Task: estimate the r2SCAN + SOC result for CB electrons in CdGaON (space group Pca2$_1$) (remark: The undoped crystal's own electrons and holes change the coefficient by 10 μV/K or more up to 10¹⁸ per cm³ at 900 K, and the second set's often at heavier doping and lower temperature too. Those values hang on the gap, and on giving electrons and holes the same relaxation time. r2SCAN usually makes a gap too narrow. HSE06 gives these bands a gap of 1.64 eV).
Answer: (PF/τ)_max (300 K) 1.5 ×10¹⁰ W/(m K² s), (PF/τ)_max (600 K) 4.1 ×10¹⁰ W/(m K² s) and (PF/τ)_max (900 K) 7.5 ×10¹⁰ W/(m K² s)

Q: What does r2SCAN+U give for Sr$_3$CrSbO$_7$ (space group I4mm)?
A: The Sb quadrupolar coupling magnitude is 235 MHz and the highest pure quadrupole resonance frequency of antimony is 70.6 MHz.

Task: estimate the r2SCAN+rVV10 result for BaOsO4Br (space group C2/m).
Answer: average volume of barium atoms by Bader partitioning 25.2 Å³, average volume of osmium atoms by Bader partitioning 13.0 Å³, average volume of oxygen atoms by Bader partitioning 17.9 Å³ and average volume of bromine atoms by Bader partitioning 40.8 Å³

Task: estimate the HSE06 + SOC result for positive charge carriers (holes) in CdZn$_2$S$_3$ (space group Cc).
Answer: (PF/τ)_max (300 K) 16 ×10¹⁰ W/(m K² s), (PF/τ)_max (600 K) 45 ×10¹⁰ W/(m K² s) and (PF/τ)_max (900 K) 72 ×10¹⁰ W/(m K² s)

Task: estimate the r2SCAN+rVV10 with HSE06 band edges result for a cubic TiW(111) [bcc (111)]/α-CaF$_2$(111) Schottky contact (remark: this method failed a lab check: a barrier's change between two metals on one substrate).
Answer: n-type SBH 2.43 eV and p-type SBH 7.07 eV

Q: What does DFT-r2SCAN give for SmAsS (space group Pnma)?
A: The Sm 5d partial density of states at the Fermi level per eV per Sm atom is 0.006, the As 4s partial density of states at the Fermi level per eV per As atom is 0.003, the As 4p partial density of states at the Fermi level per eV per As atom is 0.008 and the S 3p partial density of states at the Fermi level per eV per S atom is 0.001.

Q: What does r2SCAN + SOC give for positive charge carriers (holes) in BiSb$_7$Te$_{12}$ (space group C2/m) (remark: The undoped crystal's own electrons and holes change the coefficient by 10 μV/K or more up to 10¹⁸ per cm³ at 300 K, up to 10¹⁹ at 600 K and up to 10²⁰ at 900 K, and the second set's often at heavier doping and lower temperature too. Those values hang on the gap, and on giving electrons and holes the same relaxation time. r2SCAN usually makes a gap too narrow. In the DFT code and without spin-orbit coupling, HSE06 gives these bands a gap of 0.48 eV)?
A: The Seebeck coefficient α for a doping density of 1e+18/cm³ at 600 K is 65 μV K⁻¹, the Seebeck coefficient α for a doping density of 1e+19/cm³ at 600 K is 165 μV K⁻¹, the Seebeck coefficient α for a doping density of 1e+20/cm³ at 600 K is 179 μV K⁻¹ and the Seebeck coefficient α for a doping density of 1e+21/cm³ at 600 K is 47 μV K⁻¹.

Task: estimate the r2SCAN+rVV10 result for the (01-11) surface plane of Hg$_2$Sn (space group P-3m1).
Answer: surface formation energy 0.1 J/m^2

Q: What does DFT-r2SCAN give for Mn$_2$P$_2$S$_7$ (space group C2)?
A: The net spin moment is 0.0 μB per atom.

Task: estimate the DFT-r2SCAN result for Ru$_2$Be$_{17}$ (space group P-6m2).
Answer: ΔE$_f$ -0.2 eV atom⁻¹

Task: estimate the DFT-r2SCAN result for Nb$_3$V$_3$Sn$_2$ (space group R32).
Answer: Fermi-level density of states g(E$_F$) in the presence of SOC 0.76 per eV per atom

Task: estimate the DFT-r2SCAN result for BaGa$_2$B$_2$O$_7$ (space group Cmcm).
Answer: electron effective mass 0.45 m_0

Task: estimate the DFT-PBEsol result for TaIrTiAl (space group F-43m) (remark: not the ground state).
Answer: B$_0$ 197 GPa

Task: estimate the r2SCAN + SOC result for RhNb3(PO4)6 (space group R3).
Answer: spin-orbit split-off energy 0.21 eV, VB spin splitting 16 meV, α (VB spin splitting) 0.07 eV Å, spin splitting Δ$_{CB}$ 10 meV and spin-splitting strength α in the conduction band 0.10 eV Å

Q: What does RPA@r2SCAN give for RhCoAl$_2$ (space group Fm-3m)?
A: The ΔE$_f$ is -0.8 eV atom⁻¹.

Q: What does r2SCAN+rVV10 give for MgTe (space group Cmcm)?
A: The Bader partial charge averaged over Mg sites is 1.60 e and the Bader partial charge averaged over Te sites is -1.60 e.

Task: estimate the DFT-PBEsol result for A15 Nb$_3$Ga.
Answer: atomic volume 17 Å^3/atom
Experiment gives it a volume of 17.21 Å³/atom (diffraction).

Task: estimate the DFT-r2SCAN result for the (100) surface of TaRu2Ge (space group I4/mmm) (10.3 Å film).
Answer: surface formation energy 2.4 J/m^2

Task: estimate the r2SCAN+rVV10 result for C$_{22}$H$_{32}$N$_2$O$_{11}$ (space group P1).
Answer: ΔE$_{hull}$ 135 meV per atom, cohesive energy 4.71 eV atom⁻¹ and mass density 1.44 g/cm³

Task: estimate the rev-vdW-DF2 result for zirconium(IV) telluride (space group R-3m).
Answer: electronic DOS in a window of about ±0.2 eV centered on the Fermi energy 0.327 states/eV per atom and mean magnitude of the group velocity on the Fermi surface 5.015 10⁵ m/s

Q: What does WC give for PtPdAgGa (space group P4mm)?
A: The electronic DOS in a window of about ±0.4 eV centered on the Fermi energy is 0.269 states/eV per atom.

Task: estimate the DFT-r2SCAN result for Sc$_3$O$_3$Se (space group R-3).
Answer: shortest Sc–O bond length 2.07 Å and shortest Sc–Se bond length 2.78 Å

Task: estimate the r2SCAN+rVV10 result for KBeTiTe3 (space group P21/m).
Answer: Ti magnetic moment 0.91 μ_B

Q: What does DFT-r2SCAN give for the Sn/BeTe(001) metal-semiconductor junction?
A: The interface energy is 0.48 J/m^2.

Task: estimate the DFT-r2SCAN result for Rb$_3$NaF$_4$ (space group I4/mmm).
Answer: average volume of rubidium atoms by Bader partitioning 25.5 Å³, average volume of sodium atoms by Bader partitioning 10.0 Å³ and average volume of fluorine atoms by Bader partitioning 18.8 Å³

Task: estimate the DFT-PBEsol result for Li3SbS4 (space group I4/mmm) (at 1.5 GPa).
Answer: atomic volume 17 Å^3/atom

Q: What does DFT-HSE06 give for Bi2Sn3As6 (space group R3m)?
A: The atomic volume is 25 Å^3/atom.

Q: What does DFT-r2SCAN give for BiNbSe (space group C2/m)?
A: The reflectance at a wavelength of 450 nm is 48 %, the reflectance at a wavelength of 550 nm is 47 %, the reflectance at a wavelength of 633 nm is 46 % and the reflectance at a wavelength of 650 nm is 46 %.

Q: What does DFT-HSE06 give for a neutral molybdenum monovacancy (V$_{Mo}$) (next to 6 S) in a sheet of Mo$_3$S$_5$Te (cell size N$_{atoms}$ = 27) (remark: doubtful: the moment doesn't fit the electron count, so bands are partly filled on this k-mesh)?
A: The calculated width of the largest electronic gap close to E$_F$ is 0.265 eV, the calculated energy gap between occupied and unoccupied states is 0.000 eV, the total spin moment m$_s$ of the cell is 1.5 μ_B and the maximum site-projected spin moment is 0.294 μ_B.

Q: What does DFT-r2SCAN give for La$_2$Pd$_3$AuAs$_4$ (space group P-4m2)?
A: The real part of the dielectric function at 633 nm is 3.6 and the ε$_2$ at 633 nm is 15.

Q: What does r2SCAN+rVV10 give for Y$_3$In$_3$TiTe$_8$ (space group R-3m)?
A: The shear modulus μ is 22.7 GPa, the Young modulus is 54.5 GPa, the Poisson ratio (ν) is 0.20, the mass density is 5.61 g/cm³, the bulk modulus is 30.5 GPa and the universal elastic anisotropy (A$_U$) is 0.92.

Task: estimate the DFT-r2SCAN result for the (11-23) surface of Hf2TaW3 (space group R-3m).
Answer: electron work function 3.9 eV